DFT results

AuCd-type MoPt by MACE-MPA-0 (machine-learned potential) → volume per atom 15.2 Å3/atom
Ge₅Te₄I₂ (space group P3̄m1, #164) by vdW-DF-cx → volume per atom 28.5 Å3/atom
Li₂TmCuO₄ (space group C2/m, #12) by r²SCAN → volume per atom 10.4 Å3/atom
Mg₂IrH₂ (space group Cmmm, #65) by r²SCAN → volume per atom 12.6 Å3/atom
Sr2TiSnO6 (space group Fm-3m) by SevenNet-0 (machine-learned potential) → volume per atom 13.1 Å3/atom
CuCd₂ScTe₄ (space group R3̄m, #166) by r²SCAN → volume per atom 34.0 Å3/atom
La2Be2I (space group P63/mmc) by GGA-PBE → volume per atom 25.7 Å3/atom
zinc-blende indium(III) phosphide by RPBE+D3 → volume per atom 26.1 Å3/atom; vs measured: volume 25.27 Å³/atom (diffraction)
PtS (space group P42/mmc), at 10 GPa by PET-OMAD-S (machine-learned potential) → volume per atom 17.0 Å3/atom; vs measured: PtS (P42/mmc) at ambient pressure: volume 18.36 Å³/atom (diffraction)
RbTlAl₂Te₄ (space group I422, #97) by r2SCAN+rVV10 → volume per atom 32.1 Å3/atom
Sr₂ScReO₆ (space group Fm3̄m, #225), +2.25% biaxial strain parallel to (001) by SevenNet-l3i5 (machine-learned potential) → volume per atom 13.7 Å3/atom
rock-salt scandium arsenide, 15 GPa by GGA-PBE → volume per atom 18.1 Å3/atom; vs measured: ScAs (Fm-3m) at ambient pressure: volume 20.39 Å³/atom (diffraction)
NiAl₂ (space group Fm3̄m, #225) by r²SCAN → volume per atom 14.9 Å3/atom
zinc-blende AlP (space group F-43m), +2.4% uniaxial strain along [001] by GGA-PBEsol → volume per atom 20.6 Å3/atom
3C-silicon carbide by Tersoff (force field) → volume per atom 10.1 Å3/atom; vs measured: volume 10.35 Å³/atom (diffraction)
rock-salt quicklime (space group Fm3̄m, #225), +0.8% axial strain in the [111] direction by PET-MAD-S 1.6+D3(BJ) (machine-learned potential) → volume per atom 13.7 Å3/atom; vs measured: unstrained CaO (Fm-3m): volume 13.97 Å³/atom (293 K, diffraction)
TiCuSn (space group P6₃mc, #186) by r²SCAN → volume per atom 16.8 Å3/atom
face-centered cubic palladium by GGA-PBE → volume per atom 15.4 Å3/atom; vs measured: volume 14.75 Å³/atom (diffraction)
CuHgAlBr₆ (space group C2, #5) by r2SCAN+D4 → volume per atom 30.8 Å3/atom
rock-salt CdTe (space group Fm-3m) by GGA-PBEsol → volume per atom 27.1 Å3/atom; vs measured: CdTe (F-43m): volume 34.01 Å³/atom (diffraction)
ScIrIn (space group Pnma, #62), NM calculation by r²SCAN → volume per atom 19.4 Å3/atom
Mg₄HgO₅ (space group R3̄m, #166) by r²SCAN → volume per atom 10.7 Å3/atom
rutile magnesium fluoride (space group P4₂/mnm, #136), -1% axial strain in the [001] direction by PET-MAD-S 1.6 (machine-learned potential) → volume per atom 10.8 Å3/atom; vs measured: unstrained MgF2 (P42/mnm): volume 10.87 Å³/atom (diffraction)
stannous bromide (space group P3̄m1, #164) by r2SCAN+rVV10 → volume per atom 33.8 Å3/atom